DFT results

Within r²SCAN, Ru₃W (space group P-6m2) is found to have a slope of ω(P) for the highest-energy phonon of 1.7 cm-1/GPa, a mode Grüneisen parameter of the highest-frequency phonon of 2.58, a γ_min for phonon modes with ω ≥ 50 cm-1 of 1.62 and a B of 326 GPa.

Within r2SCAN+rVV10, sulphotsumoite (Bi₃Te₂S) is found to have a slope of ω(P) for the highest-energy phonon of 4.9 cm-1/GPa, a mode Grüneisen parameter of the highest-frequency phonon of 0.69, a γ_min for phonon modes with ω ≥ 50 cm-1 of -0.2 and a B of 30 GPa.

ordered In₀.₈₇₅Al₀.₁₂₅As (space group F-43m) was studied in r2SCAN+rVV10, where its slope of ω(P) for the highest-energy phonon equals 8.0 cm-1/GPa, its mode Grüneisen parameter of the highest-frequency phonon equals 1.54, its γ_min for phonon modes with ω ≥ 50 cm-1 equals -2.3 and its B equals 62 GPa.

Within r²SCAN, orthorhombic Sr₂Si (space group Pnma) is found to have a slope of ω(P) for the highest-energy phonon of 9.4 cm-1/GPa, a mode Grüneisen parameter of the highest-frequency phonon of 1.22, a γ_min for phonon modes with ω ≥ 50 cm-1 of 0.2 and a B of 30 GPa.

Within r2SCAN+rVV10, K2P2S6 (space group Immm) is found to have a slope of ω(P) for the highest-energy phonon of 4.2 cm-1/GPa, a mode Grüneisen parameter of the highest-frequency phonon of 0.10, a γ_min for phonon modes with ω ≥ 50 cm-1 of 0.0 and a B of 16 GPa.

SrFe₃O₁₃P₃ (space group P2₁/m) was studied in r2SCAN+U, where its slope of ω(P) for the highest-energy phonon equals 3.4 cm-1/GPa, its mode Grüneisen parameter of the highest-frequency phonon equals 0.25, its γ_min for phonon modes with ω ≥ 50 cm-1 equals -4.7 and its B equals 88 GPa.

Mg₂BaGe₂ (space group I4/mmm) was studied in r²SCAN, where its slope of ω(P) for the highest-energy phonon equals 5.8 cm-1/GPa, its mode Grüneisen parameter of the highest-frequency phonon equals 1.01, its γ_min for phonon modes with ω ≥ 50 cm-1 equals 1.01 and its B equals 48 GPa.

Within r²SCAN, TaZrC₂ (space group R-3m) is found to have a slope of ω(P) for the highest-energy phonon of 3.0 cm-1/GPa, a mode Grüneisen parameter of the highest-frequency phonon of 1.23, a γ_min for phonon modes with ω ≥ 50 cm-1 of 1.23 and a B of 283 GPa.

Within r2SCAN+rVV10, MnBaS₂ (space group Cmcm) is found to have a slope of ω(P) for the highest-energy phonon of 10.3 cm-1/GPa, a mode Grüneisen parameter of the highest-frequency phonon of 1.29, a γ_min for phonon modes with ω ≥ 50 cm-1 of -0.3 and a B of 50 GPa.

Ca5Sb3F (space group I4/mcm) was studied in r2SCAN+rVV10, where its slope of ω(P) for the highest-energy phonon equals 13.2 cm-1/GPa, its mode Grüneisen parameter of the highest-frequency phonon equals 1.89, its γ_min for phonon modes with ω ≥ 50 cm-1 equals 0.5 and its B equals 44 GPa.

V₂Nb₂BaO₁₁ (space group R-3m) was studied in r²SCAN, where its slope of ω(P) for the highest-energy phonon equals 8.7 cm-1/GPa, its mode Grüneisen parameter of the highest-frequency phonon equals 0.76, its γ_min for phonon modes with ω ≥ 50 cm-1 equals -5.5 and its B equals 90 GPa.

Within r²SCAN, HfGe2O6 (space group C2/c) is found to have a slope of ω(P) for the highest-energy phonon of 6.3 cm-1/GPa, a mode Grüneisen parameter of the highest-frequency phonon of 0.57, a γ_min for phonon modes with ω ≥ 50 cm-1 of -9.8 and a B of 90 GPa.

Within r²SCAN, Ir2P (space group Fm-3m) is found to have a slope of ω(P) for the highest-energy phonon of 2.9 cm-1/GPa, a mode Grüneisen parameter of the highest-frequency phonon of 2.72, a γ_min for phonon modes with ω ≥ 50 cm-1 of 2.26 and a B of 301 GPa. In experiments on it, the bulk modulus is 306 GPa (cubic anti-fluorite (CaF2-type), 300 K, synchrotron powder XRD in diamond anvil cell).

Within r²SCAN, Al₂CuIr (space group Cmme) is found to have a slope of ω(P) for the highest-energy phonon of 3.5 cm-1/GPa, a mode Grüneisen parameter of the highest-frequency phonon of 1.30, a γ_min for phonon modes with ω ≥ 50 cm-1 of 1.3 and a B of 192 GPa.

Within r²SCAN, Ba₂HoB₂O₆Cl (space group P2₁/m) is found to have a slope of ω(P) for the highest-energy phonon of 7.5 cm-1/GPa, a mode Grüneisen parameter of the highest-frequency phonon of 0.40, a γ_min for phonon modes with ω ≥ 50 cm-1 of -0.09 and a B of 72 GPa.